Crystal; Method; Cell volume per atom [Å3/atom]; observed
cubic aluminum antimonide; PET-MAD-S 1.6+D3(BJ) (machine-learned potential); 29.1; volume 28.86 Å³/atom (diffraction)